Simulation summary

In4PAs2Sb (R3m) by PET-OMAD-S (machine-learned potential) → wavenumber of the lowest-lying optical phonon at the Brillouin zone centre (negative if imaginary) 31.11 cm^-1, isotropically averaged linear thermal expansion coefficient (TEC) at 300 K 5.134 ppm/K, Grüneisen coefficient at a temperature of 300 K 0.589, Cp (300 K) 189.84 J/(mol K), entropy at 298.15 K 310.56 J/(mol K)
PbSi₄C₅ (I-4) by DFT (PBEsol) → wavenumber of the lowest-lying optical phonon at the Brillouin zone centre (negative if imaginary) 183.9 cm^-1, average electronic part of the relative permittivity 8.633, isotropically averaged linear thermal expansion coefficient (TEC) at 300 K 2.909 ppm/K, Grüneisen coefficient at a temperature of 300 K 0.784, Cp (300 K) 150.3 J/(mol K), entropy at 298.15 K 117.0 J/(mol K)
PtCu3 (Pm-3m) by DFT (PBEsol) → wavenumber of the lowest-lying optical phonon at the Brillouin zone centre (negative if imaginary) 143.8 cm^-1, isotropically averaged linear thermal expansion coefficient (TEC) at 300 K 11.30 ppm/K, Grüneisen coefficient at a temperature of 300 K 2.095, Cp (300 K) 97.60 J/(mol K), entropy at 298.15 K 134.96 J/(mol K)
infinite-layer SrCuO₂ by DFT (PBEsol) → wavenumber of the lowest-lying optical phonon at the Brillouin zone centre (negative if imaginary) 147.1 cm^-1, isotropically averaged linear thermal expansion coefficient (TEC) at 300 K 13.22 ppm/K, Grüneisen coefficient at a temperature of 300 K 1.663, Cp (300 K) 89.04 J/(mol K), entropy at 298.15 K 98.32 J/(mol K)
Mg₃BN₃ (P4/mmm) by DFT-LDA → wavenumber of the lowest-lying optical phonon at the Brillouin zone centre (negative if imaginary) 147.7 cm^-1, isotropically averaged linear thermal expansion coefficient (TEC) at 300 K 10.99 ppm/K, α⊥c(300 K) 13.01 ppm/K, linear thermal expansivity along c at 300 K 6.957 ppm/K, Grüneisen coefficient at a temperature of 300 K 1.524, Cp (300 K) 123.97 J/(mol K)
Hf₃TiCN₃ (Pmmm) by PET-OMAD-S (machine-learned potential) → wavenumber of the lowest-lying optical phonon at the Brillouin zone centre (negative if imaginary) 126.7 cm^-1, isotropically averaged linear thermal expansion coefficient (TEC) at 300 K 6.736 ppm/K, Grüneisen coefficient at a temperature of 300 K 1.745, Cp (300 K) 155.28 J/(mol K), entropy at 298.15 K 161.84 J/(mol K)
CdSe (P4₂/mnm) by DFT (PBEsol) → wavenumber of the lowest-lying optical phonon at the Brillouin zone centre (negative if imaginary) 12.44 cm^-1, isotropically averaged linear thermal expansion coefficient (TEC) at 300 K 2.296 ppm/K, Grüneisen coefficient at a temperature of 300 K 0.238, Cp (300 K) 48.20 J/(mol K), entropy at 298.15 K 87.78 J/(mol K); vs experiment: CdSe (P63mc): linear thermal expansion coefficient 3.8 10⁻⁶/K (300 K), heat capacity 48.46 J/(mol K); CdSe (α, P63mc): standard entropy 86.3 J/(mol K) (298.15 K, emf)
CoGaSn (F-43m) by DFT (PBEsol) → wavenumber of the lowest-lying optical phonon at the Brillouin zone centre (negative if imaginary) 158.8 cm^-1, isotropically averaged linear thermal expansion coefficient (TEC) at 300 K 13.00 ppm/K, Grüneisen coefficient at a temperature of 300 K 1.960, Cp (300 K) 74.40 J/(mol K), entropy at 298.15 K 108.27 J/(mol K)
Ir (R-3m) by DFT (PBEsol) → wavenumber of the lowest-lying optical phonon at the Brillouin zone centre (negative if imaginary) 102.5 cm^-1, isotropically averaged linear thermal expansion coefficient (TEC) at 300 K 6.239 ppm/K, α⊥c(300 K) 6.074 ppm/K, linear thermal expansivity along c at 300 K 6.567 ppm/K, Grüneisen coefficient at a temperature of 300 K 2.507, Cp (300 K) 25.03 J/(mol K); vs experiment: Ir (Fm-3m): linear thermal expansion coefficient 6.8 10⁻⁶/K (293 K), Grüneisen parameter 1.97; Ir (fcc, Fm-3m): linear thermal expansion coefficient 6.5 10⁻⁶/K (293 to 373 K), heat capacity 25 J/(mol K) (298 K)
FeB-type HfSi by r2SCAN meta-GGA → wavenumber of the lowest-lying optical phonon at the Brillouin zone centre (negative if imaginary) 110.0 cm^-1, isotropically averaged linear thermal expansion coefficient (TEC) at 300 K 7.245 ppm/K, Grüneisen coefficient at a temperature of 300 K 1.619, Cp (300 K) 44.74 J/(mol K), entropy at 298.15 K 53.60 J/(mol K)
CdO (P6₃/mmc) by PET-OMAD-S (machine-learned potential) → wavenumber of the lowest-lying optical phonon at the Brillouin zone centre (negative if imaginary) 90.83 cm^-1, isotropically averaged linear thermal expansion coefficient (TEC) at 300 K 9.760 ppm/K, Grüneisen coefficient at a temperature of 300 K 1.424, Cp (300 K) 44.26 J/(mol K), entropy at 298.15 K 57.08 J/(mol K); vs experiment: CdO (Fm-3m): linear thermal expansion coefficient 14.33 10⁻⁶/K (305 to 1005 K), standard entropy 54.8 J/(mol K) (298.15 K, evaluated compilation); CdO (rock-salt, Fm-3m): heat capacity 43.4 J/(mol K)
Ga₂S₃ (Imm2) by r2SCAN meta-GGA → wavenumber of the lowest-lying optical phonon at the Brillouin zone centre (negative if imaginary) 85.29 cm^-1, isotropically averaged linear thermal expansion coefficient (TEC) at 300 K 8.482 ppm/K, Grüneisen coefficient at a temperature of 300 K 0.554, Cp (300 K) 111.00 J/(mol K), entropy at 298.15 K 140.70 J/(mol K); vs experiment: Ga2S3 (Cc): standard entropy 139.75 J/(mol K) (298 K); Ga2S3 (monoclinic ordered metal-deficient zinc blende, Cc): heat capacity 112.6 J/(mol K) (powder, 298 K, Tian-Calvet and relaxation calorimetry)